Computed values

formula; symmetry; system; functional; remark; result; experiment
palladium(IV) oxide; P3̄m1; temperature: 300, bands: hse06, carriers: holes, doping: 20; strained cells' stresses (r2SCAN+rVV10); -; AMSET input longitudinal modulus 157 GPa; -
NbPdS3; P-31m; -; r2SCAN+rVV10; -; E_f -0.78 eV atom⁻¹; -
Sc₄RhNi₂ intermetallic; R3̄m; -; vdW-DF-cx; doubtful: it includes the strain energy of another functional's geometry; E_f -0.55 eV atom⁻¹; -
RbNaMg2As2; P4mm; -; GGA-PBEsol; -; me* 0.12 m₀; -
CsKAgSb (cesium potassium silver antimonide); P2₁/m; -; r2SCAN+rVV10; -; bulk modulus B0 20 GPa; -
AlB2-type MnB2; P6/mmm; -; r²SCAN; -; "maximum magnetic moment on an individual atom 2.90 Bohr magnetons; saturation magnetization 0.00 T; absolute value of the spin polarization at EF 0.00 %; FM stabilisation energy against the most favourable competing order -212 meV per magnetic atom"; ordered moment = 2.6 μB (powder, for Mn, neutron diffraction), saturation moment per atom = 0.0833 μB (AlB2 type, bulk magnetic measurements)
V₂Ta₂Mo₃ intermetallic; C2/m; -; PBEsol+SOC; -; mean density of states in a window of roughly ±0.2 eV centred on EF 0.777 states/eV per atom; -
Ba2Sr2Zn; P4/mmm; -; GGA-PBEsol; -; frequency of the lowest Γ-point optical mode (negative values denote imaginary frequencies) 23.68 cm^-1; -
C16H12O; P-1; -; r2SCAN+rVV10; -; "shear modulus μ 5.3 GPa; E-modulus 13.7 GPa; Poisson's ratio ν 0.30; ρ 1.38 g/cm^3; K 11.2 GPa; universal anisotropy index (5G_V/GR + KV/KR − 6) 2.3"; -
Mg₂Al₄Si₅O₁₈; Cccm; H interstitial; HSE; -; "(-/+) level relative to the valence band maximum 4.77 eV; (-/+) level's depth below the conduction band minimum 1.95 eV"; -
ordered TiGa₀.₂Al₀.₈; P4/mmm; -; r²SCAN; -; "ħω_p 4.80 eV; RMS Fermi velocity 4.30 ×10⁵ m/s; product of resistivity and mean free path 9.73 ×10⁻¹⁶ Ω m²; smallest principal plasma frequency 4.16 eV; maximum Drude plasma frequency 5.09 eV; resistivity × MFP along the best axis 8.43 ×10⁻¹⁶ Ω m²"; -
SrAuZn2Al; Imm2; (001) surface, ending in Sr over Au; r²SCAN; -; electron work function 2.29 eV; -
CaNi₂Sb₂ (calcium nickel antimonide); P4/nmm; -; r²SCAN; -; "hyperbolic bandwidth 0.00 eV; average interband dielectric loss factor ε″ over the 800–2500 nm band 28"; -
Ta2W2Cu; C2/m; -; PET-MAD-S 1.6 (machine-learned potential); -; frequency of the lowest Γ-point optical mode (negative values denote imaginary frequencies) 76.51 cm^-1; -
Ba2LaAg5S6; C2/m; N on S's site, site 4i at 0.13 0 0.45; r2SCAN with HSE06 band edges; further charges may be stable; "(-/+) level relative to the valence band maximum 0.38 eV; (-/+) level's depth below the conduction band minimum 1.87 eV"; -
LaTiS₃ (lanthanum titanium sulfide); Pnma; -; r2SCAN shifted to the HSE06 gap; -; "calculated excess of the optical onset over the energy gap 0.12 eV; direct optical absorption onset E_onset at 10 μm⁻¹ 1.44 eV; ideal solar cell efficiency for a 0.5 μm thick absorber with direct absorption only 30.4 %"; -
TlCu₂O₂ (thallium copper oxide); Imma; -; r²SCAN; -; valence-band separation Ev1 − Ev2 within the VBM spin channel 0.01 eV; -
film of Sr₃As₄(010) on Ba₃P₄(010); -; -; r2SCAN+rVV10; -; "work of separation 1.33 J/m^2; smallest cross-interface atomic separation 3.14 angstrom; interfacial dipole energy 0.493 eV"; -
RbTlCdBr4; P21/m; -; r2SCAN+rVV10; -; "electron DOS effective mass 1.8 m₀; CB effective density of states at room temperature 5.8e+19 cm^-3; energy offset of the second conduction band from the first 0.38 eV; effective mass of a hole (m*h) 2.4 m₀; hole density-of-states effective mass 3.4 m₀; valence-band effective DOS at room temperature 1.6e+20 cm^-3"; -
Hf6P2N; C2/m; -; r²SCAN; -; density of electronic states at εF 0.43 per eV per atom; -
non-crystalline La₄₀O₆₀; -; La-site Au; HSE; "this method failed its lab check; a learned potential made the glass"; "standard deviation of the (+1/0) trap level above EV among sites 0.16 eV; standard deviation of the (0/-1) trap level above EV among sites 0.37 eV; standard deviation of the (-1/-2) trap level above EV among sites 0.37 eV; standard deviation of the (0/-2) trap level above EV among sites 0.36 eV"; -
Ba₃Ga₂Sn₂ intermetallic; Immm; -; r²SCAN; -; "main component Vzz of the EFG tensor at Ga -3.59 ×10²¹ V/m²; quadrupole asymmetry parameter for gallium 0.02; size of the Ga NMR quadrupolar coupling CQ 14.9 MHz; frequency of the uppermost Ga NQR line 7.43 MHz; main component Vzz of the EFG tensor at Sn -11.0 ×10²¹ V/m²; quadrupole asymmetry parameter for tin 0.86"; -
Na₂FeC₅N₆H₄O₃; Pnnm; (001) biaxial strain, ε = -2%; DSH; -; calculated bandgap 6.06 eV; unstrained Na2FeC5N6H4O3 (Pnnm): optical gap = 2.5 eV (single crystal, along c, 100 K, polarized absorption)
Fe₁₄ZnAl intermetallic; P4/mmm; -; r²SCAN; -; "ħω_p 5.16 eV; RMS Fermi velocity 4.50 ×10⁵ m/s; product of resistivity and mean free path 10.7 ×10⁻¹⁶ Ω m²; smallest principal plasma frequency 5.07 eV; maximum Drude plasma frequency 5.33 eV; resistivity × MFP along the best axis 10.6 ×10⁻¹⁶ Ω m²"; -
Ta₁₀C₉ (tantalum carbide); R3̄m; -; r²SCAN; -; bulk modulus B0 324 GPa; -
Hf₄MoIr₃ intermetallic; Im3̄m; (111) facet; r²SCAN; -; surface energy 2.50 J/m^2; -
TiMnAl₂ intermetallic; P4/mmm; -; r²SCAN; -; bulk modulus B0 100 GPa; -
Ba₅Bi₂O₁₀ (barium bismuth oxide); Cc; -; r²SCAN; -; low-frequency dielectric constant 19.3; -
MgVSiO₅; P1; -; r2SCAN+U and HSE06; signs depend on the cell's orientation; "piezoelectric matrix element e11 (stress-charge form) -0.37 C/m2; piezoelectric matrix element e12 (stress-charge form) 0.22 C/m2; piezoelectric matrix element e13 (stress-charge form) -0.66 C/m2; piezoelectric matrix element e14 (stress-charge form) 0.35 C/m2; piezoelectric matrix element e15 (stress-charge form) 0.05 C/m2; piezoelectric matrix element e16 (stress-charge form) 0.29 C/m2"; -
CaIrZn₃ intermetallic; P4/nmm; -; r²SCAN; -; bulk modulus B0 74 GPa; -
Ba₂GaSi (barium gallium silicide); P2₁/m; -; r²SCAN; -; "3p orbital population per Si atom (occupied states) 3.6; mean energy of the filled silicon 3p states measured from the Fermi level -1.71 eV"; -
CoPt₁₄Cu intermetallic; Amm2; -; r²SCAN; -; abs(m_spin) on Co (SOC) 2.33 Bohr magnetons; -